rhombohedral barium metatitanate (-3% axial strain in the [0001] direction) was studied in PBEsol (remark: without LO-TO splitting), where its top zone-centre optical mode equals 492 cm^-1. In experiments on unstrained BaTiO3 (R3m), the highest zone-centre phonon is 522 cm⁻¹ (single crystal, Raman scattering). Within DD-r2SCANH with spin-orbit coupling, Hf1 Li2 N2 (P-3m1, #164) is found to have an offset of the lowest direct gap above the band gap computed with DD-r²SCANH of 0.88 eV. Within PET-OMAD, anharmonic (SCPH) (on a structure that the potential relaxed and DFT didn't), LiCd4P3 (R-3m) (temperature: 300) is found to have a static ω_min in the supercell (SCPH, ML potential, T = 300 K) of -24 cm^-1, a lowest cell-doubling ω_static (SCPH, 300 K, MLIP) of -24 cm^-1, a static frequency of the lowest Γ-point optical phonon, if polar, at 300 K from SCPH with a machine-learned potential of -15 cm^-1 and a σ^A(300 K) from SCPH using an ML potential of 0.47. Within the learned potential PET-MAD, at its own relaxed structure and not DFT's, I2 La2 Na1 Zn5 (R-3m, #166) is found to have an equilibrium volume predicted by a machine-learned interatomic potential of 24.56 A^3/atom, a formation energy from a machine learning potential at its own optimized geometries of -0.770 eV atom⁻¹ and a machine-learned force field energy above the hull of competing phases at MLFF-optimised geometries of 46 meV/atom. ordered Ge1.5Si1.5N4 (P31c, #159) was studied in PBEsol, where its electron effective mass m* equals 0.37 m₀. Na2 Tl1 (P-3m1, #164) was studied in r2SCAN, where its density equals 4.95 g cm⁻³, its decomposition energy (negative if stable) equals 33 meV/atom, its atomization energy per atom equals 1.52 eV atom⁻¹ and its density of states at the Fermi energy equals 0.31 per eV per atom. Within r2SCAN, N1 Pd1 Ti2 (P63/mmc, #194) is found to have an intrinsic resistivity at 300 K of 34.8 uOhm cm. ordered Al0.75In0.25Sb (P-43m, #215) was studied in PBE, where its hole effective mass m_h* harmonically averaged over directions equals 0.126 m₀ and its mixing enthalpy with respect to F-43m AlSb and F-43m InSb equals 8.753 meV/atom. Within r2SCAN, thallium metaniobate (TlNbO3) (Ima2, #46) is found to have a decomposition energy (negative if stable) of -31 meV/atom. Within r2SCAN, KCuF4 (P-62m) is found to have a density of 3.46 g cm⁻³ and an atomization energy per atom of 3.57 eV atom⁻¹. sulvanite-type Cu3TaS4 (P-43m) was studied in DD-r2SCANH with spin-orbit coupling, where its offset of the lowest direct gap above the band gap computed with DD-r²SCANH equals 0.54 eV. F4 H2 Ni1 (Fdd2, #43) was studied in HSE06, where its net magnetic moment μ equals 0.00 μ_B/atom.